First-principles data

1. TaMnIr2 (space group I-4m2, no. 119): PET-OMat-S (machine-learned potential) (remark: not the ground state) volume 14.9 Å³ per atom
2. Cs2NaPbP2 (space group Ibam): r²SCAN+rVV10 volume 32.5 Å³ per atom
3. KRhF6 (space group R-3, no. 148): PET-OMat-S (machine-learned potential) volume 15.9 Å³ per atom
4. Ir2ZnGe (space group P4/mmm, no. 123): DFT-r2SCAN volume 13.8 Å³ per atom
5. C6H6O7 (space group P212121): r²SCAN+D3(BJ) volume 9.2 Å³ per atom; vs experiment: volume 9.64 Å³/atom (292 K, diffraction)
6. SrAl12 (space group I4/mmm): DFT-r2SCAN volume 18.1 Å³ per atom
7. ordered In0.75Ga0.25Te0.25Se0.75 (space group Pm, no. 6): r²SCAN+D3(BJ) volume 30.0 Å³ per atom
8. SrHf7O15 (space group P-1): DFT-r2SCAN volume 12.0 Å³ per atom